Calculated properties

- ordered BaTe$_{0.5}$S$_{0.5}$ in P4/mmm, tetragonal: r2SCAN + SOC SOC-induced valence-band spin splitting 0.00 meV, valence-band spin-splitting coefficient α 0.00 eV Å, conduction-band spin splitting 0.00 meV, conduction-band spin-splitting coefficient α 0.00 eV Å
- ordered Hg$_{0.5}$Zn$_{0.5}$Se in I$\bar{4}$2d, tetragonal: r2SCAN+rVV10 and r2SCAN piezoelectric stress coefficient e$_{33}$ maximized over crystal orientation 0.32 C/m2, longitudinal piezoelectric d constant maximised over direction 5.5 pC/N, maximum shear piezoelectric charge constant 9.6 pC/N, magnitude of the piezoelectric charge constant under hydrostatic pressure 0.0 pC/N, maximum longitudinal piezoelectric voltage coefficient 38.3 mV m/N, maximum piezoelectric coupling k² for the thickness mode 0.7 %
- V2Pd9Au in P4/mmm: DFT (r2SCAN) density of states at the Fermi level 0.89 per eV per atom
- chalcopyrite magnesium silicon nitride, at 20 GPa: DFT-PBEsol lowest optical phonon frequency at Γ (imaginary shown as negative) 293.6 cm⁻¹, lattice thermal conductivity (κ$_{xx}$ + κ$_{yy}$ + κ$_{zz}$)/3 at 300 K 56.64 W/m-K, lattice thermal conductivity κ$_⊥$ (normal to c) at 300 K 61.35 W/m-K, c-axis phonon thermal conductivity κ$_{ph}$ at T = 300 K 47.23 W/m-K, average lattice thermal conductivity of the isotopically pure crystal at 300 K 59.33 W/m-K; vs observed: MgSiN2 (Pna21) at ambient pressure: thermal conductivity = 23 W/(m K) (polycrystal, 300 K), thermal conductivity = 23 W/(m K) (ceramic, 300 K), thermal conductivity = 21.9 W/(m K) (ceramic)
- IrCr$_4$W in F$\bar{4}$3m, cubic: DFT (r2SCAN) E$_{form}$ 0.16 eV per atom
- Zr$_2$NH$_2$ in P$\bar{3}$m1, trigonal: DFT (r2SCAN) principal EFG component V$_{zz}$ at the Zr site 0.72 ×10²¹ V/m², EFG asymmetry (Zr) 0.00, modulus of the zirconium nuclear quadrupole coupling e²Qq/h 3.07 MHz, highest-frequency Zr NQR line 0.922 MHz, principal EFG component V$_{zz}$ at the N site -0.35 ×10²¹ V/m², EFG asymmetry (N) 0.00
- HfSiO$_4$ (hafnium silicate) in P6$_3$mc, hexagonal: DFT-PBEsol volume 23.0 A^3/atom; vs observed: HfSiO4 (I41/amd): volume = 10.73 Å³/atom (diffraction)
- RaCa$_2$C$_2$O$_6$F$_2$ in Cmcm, orthorhombic: r2SCAN + SOC SOC-induced valence-band spin splitting 0.00 meV, valence-band spin-splitting coefficient α 0.00 eV Å, conduction-band spin splitting 0.00 meV, conduction-band spin-splitting coefficient α 0.00 eV Å
- ordered Cd$_{0.5}$Zn$_{0.5}$Se$_{0.5}$S$_{0.5}$ in R3m, rhombohedral, p-type carriers: HSE06 + SOC 600 K Seebeck coefficient when doped to 1e+18 carriers per cubic centimeter 559 uV/K, 600 K Seebeck coefficient when doped to 1e+19 carriers per cubic centimeter 364 uV/K, 600 K Seebeck coefficient when doped to 1e+20 carriers per cubic centimeter 190 uV/K, 600 K Seebeck coefficient when doped to 1e+21 carriers per cubic centimeter 81 uV/K
- Ag$_{12}$La in I4/mmm, tetragonal: DFT (r2SCAN) R at λ = 450 nm 71 %, R at λ = 550 nm 77 %, R at λ = 633 nm 78 %, R at λ = 650 nm 79 %
- BeCd$_4$Te$_5$ in I$\bar{4}$, tetragonal: r2SCAN+rVV10 calculated E$_{gap}$ 1.59 eV
- TlAgSr2Br6 in #146: r2SCAN+rVV10 first-neighbor distance r(Ag–Br) 2.86 Å, first-neighbor distance r(Sr–Br) 3.00 Å, first-neighbor distance r(Tl–Br) 3.16 Å
- PdTbAs in Pnma, orthorhombic: DFT (r2SCAN) number of electrons in occupied 5d states per Tb atom 2.1, Tb 5d-band center vs. E$_F$ (occupied states) -3.25 eV, number of electrons in occupied 4d states per Pd atom 9.3, Pd 4d-band center vs. E$_F$ (occupied states) -3.49 eV, number of electrons in occupied 4s states per As atom 1.5, As 4s-band center vs. E$_F$ (occupied states) -11.87 eV
- Ge3Cl5F in Cm: r2SCAN+rVV10 m*$_{DOS}$ (electrons) 2.7 m0, N$_c$ at 300 K 1.1e+20 cm^-3, CB1–CB2 separation 0.15 eV, hole effective mass 5.4 m0, hole DOS effective mass 5.1 m0, valence band effective density of states N$_v$ at 300 K 2.9e+20 cm^-3
- BaS4O13 in C2/c: DFT (r2SCAN) (remark: without LO-TO splitting) highest Γ-point phonon frequency 1408 cm⁻¹
- OsNb$_8$(301) surface in I4/mmm, tetragonal: DFT (r2SCAN) surface energy γ 2.41 J/m2